When zinc-blende cadmium sulfide [F-43m] is calculated with PBE, the volume per atom is 26 Å³/atom. As measured, CdS (F-43m) has a volume of 24.81 Å³/atom (diffraction). When Zn2NH2F3 [Cm] is calculated with r2SCAN, of the electrons alone, at long wavelengths, the optical anisotropy Δn is 0.065 and the optical refractive index is 1.577.